1. non-crystalline (SrO)0.581(Al2O3)0.163(SiO2)0.256: a learned potential specific mass 3.670 g/cm³, number of atoms per unit volume 65.78 atoms/nm³, average cation coordination number 5.40
2. Zr11ScN16 in Cm, monoclinic: r²SCAN volumetric mass density 5.57 g/cm³, energy above the lowest-energy combination of other phases 76 meV/atom, cohesive energy Ec 6.85 eV/atom, density of states at the Fermi level 0.29 per eV per atom
3. amorphous Si50Ge20Se30: r2SCAN+rVV10 (remark: a learned potential made the glass) specific mass 3.65 g/cm³
4. MnCeNa2O4 in P2/m, monoclinic: r2SCAN+U volumetric mass density 4.78 g/cm³, energy above the lowest-energy combination of other phases 30 meV/atom
5. amorphous Ni82B6P6Si6: r²SCAN (remark: a learned potential made the glass) specific mass 8.33 g/cm³
6. Sc7Mn6Ge8 in I4/mmm: r²SCAN volumetric mass density 5.62 g/cm³, energy above the lowest-energy combination of other phases 35 meV/atom, cohesive energy Ec 4.39 eV/atom, density of states at the Fermi level 0.36 per eV per atom
7. Sb2Te3 in P-3m1: vdW-DF3-opt2 volumetric mass density 6.26 g/cm³, energy above the lowest-energy combination of other phases 11 meV/atom; vs expt.: Sb2Te3 (R-3m): density = 6.44 g/cm³ (298 K)
8. AlPt4Ge3 in Pm, monoclinic: r²SCAN volumetric mass density 13.18 g/cm³, energy above the lowest-energy combination of other phases -2 meV/atom, cohesive energy Ec 5.38 eV/atom, density of states at the Fermi level 0.22 per eV per atom
9. non-crystalline Ge32As36Se32: r2SCAN+rVV10 (remark: a learned potential made the glass) gravimetric density 4.700 g/cm³, elastic modulus 29.184 GPa, mean coordination number ⟨r⟩ 2.997, bond length (mean) 2.455 Å, energy of formation from the elements -0.030 eV/atom
10. CrB-type PtHf: r2SCAN+rVV10 volumetric mass density 16.81 g/cm³, energy above the lowest-energy combination of other phases -133 meV/atom, cohesive energy Ec 7.61 eV/atom, density of states at the Fermi level 0.39 per eV per atom
11. AlSc3O6 in R-3, rhombohedral: r2SCAN+rVV10 volumetric mass density 3.92 g/cm³, energy above the lowest-energy combination of other phases -1 meV/atom, cohesive energy Ec 7.13 eV/atom
12. WMgLaCaO6 in Pc, monoclinic: r2SCAN+U volumetric mass density 6.58 g/cm³, energy above the lowest-energy combination of other phases 22 meV/atom
13. PtRhZrMg in F-43m, cubic: r²SCAN (remark: elastically unstable) volumetric mass density 10.3 g/cm³
14. iridarsenite (IrAs2): r²SCAN volumetric mass density 10.71 g/cm³, mean distance to the closest neighbouring atom 2.444 Å, lattice parameter a 6.093 Å, b 6.099 Å, unit-cell edge length c 6.192 Å, cell angle beta (conventional cell) 112.9 °; vs expt.: density = 10.92 g/cm³ (arsenopyrite, 298 K), a = 6.055, b = 6.072, c = 6.159 Å (powder, on the paper's own axes)
15. Cu4K3Te4 in P63/mmc, hexagonal: HSE06+D3 volumetric mass density 4.63 g/cm³, energy above the lowest-energy combination of other phases 119 meV/atom
16. TaHfCu6Te7I in R3m, rhombohedral: r2SCAN+rVV10 volumetric mass density 7.12 g/cm³, energy above the lowest-energy combination of other phases 183 meV/atom, cohesive energy Ec 3.88 eV/atom
17. non-crystalline Hf0.62Si0.38O1.063N0.624: r2SCAN+rVV10 (remark: a learned potential made the glass) specific mass 7.31 g/cm³
18. amorphous Ag8Se92: r2SCAN+rVV10 (remark: a learned potential made the glass) gravimetric density 4.668 g/cm³, elastic modulus 15.308 GPa, mean coordination number ⟨r⟩ 2.387, bond length (mean) 2.447 Å, energy of formation from the elements 0.088 eV/atom
19. Pd3Co in R-3m, rhombohedral: r²SCAN volumetric mass density 11.2 g/cm³
20. BaIr6B4 in P6/mmm: r²SCAN volumetric mass density 13.72 g/cm³, cohesive energy Ec 6.64 eV/atom, density of states at the Fermi level 0.391 per eV per atom
21. Sn5Si in P-1: r²SCAN volumetric mass density 5.25 g/cm³, energy above the lowest-energy combination of other phases 45 meV/atom, cohesive energy Ec 3.45 eV/atom, density of states at the Fermi level 0.01 per eV per atom
22. Ir5Ni3Ba2 in P6/mmm, hexagonal: r²SCAN volumetric mass density 11.18 g/cm³, energy above the lowest-energy combination of other phases 267 meV/atom, cohesive energy Ec 5.32 eV/atom, density of states at the Fermi level 0.96 per eV per atom
23. In8IrP7F48 in P1, triclinic, spin polarisation off: r²SCAN volumetric mass density 3.74 g/cm³, cohesive energy Ec 3.98 eV/atom
24. Co3Mn2VGe2P in Amm2, orthorhombic: r²SCAN volumetric mass density 7.56 g/cm³, energy above the lowest-energy combination of other phases 62 meV/atom, cohesive energy Ec 4.43 eV/atom, density of states at the Fermi level 0.37 per eV per atom